Simulation summary

At the DFT-r2SCAN level, FePt(CN)$_2$ in R-3m shows a maximum atomic magnetic moment μ$_{max}$ of 3.21 μB, a J$_s$ of 0.00 T, an abs((N_↑ − N_↓)/(N_↑ + N_↓)) at E$_F$ of 0.0 % and an E(lowest non-FM order) − E(FM) of -18 meV per magnetic atom.
According to DFT-r2SCAN, Gd$_4$ThCN$_4$ in I4/mmm has a mass density of 9.55 g/cc, an E$_{compound}$ − E$_{competing}$ phases of 29 meV atom⁻¹, a cohesive energy (E$_{coh}$) of 6.36 eV/atom and a DOS at E$_F$ of 0.14 per eV per atom.
At the PBE+SOC level, BeTe in F-43m (-1% uniaxial strain along [111]) shows a harmonic mean of the directional hole effective masses of 0.258 m₀.
According to GW (G0W0@PBE), 4H-SiC (uniaxially strained by -0.5% along [0001]) has a calculated energy gap of 3.2 eV. In the lab, unstrained SiC (4H, P63mc) shows a band gap of 3.25 eV (300 K).
At the r2SCAN+rVV10 level, Na$_2$(NO$_3$)(OH) in P1 shows a magnetic moment of 0.0 μ_B/atom.
According to DFT-PBEsol, rock-salt KI (under 3 GPa) (remark: without LO-TO splitting) has an ω$_{max}$(Γ) of 141 cm^-1. Experimentally, KI (Fm-3m) has a highest zone-centre phonon of 101 cm⁻¹ (film, far-infrared transmission).
At the r2SCAN+rVV10 level, Cs3(OH)3·2H2O in Amm2 shows a mass density of 3.94 g/cc, an E$_{compound}$ − E$_{competing}$ phases of 12 meV atom⁻¹ and a cohesive energy (E$_{coh}$) of 3.55 eV/atom.
At the DFT-r2SCAN level, ZrCo$_3$B$_2$ in P6/mmm (spin-unpolarized) shows a mass density of 7.90 g/cc, a cohesive energy (E$_{coh}$) of 5.85 eV/atom and a DOS at E$_F$ of 0.49 per eV per atom.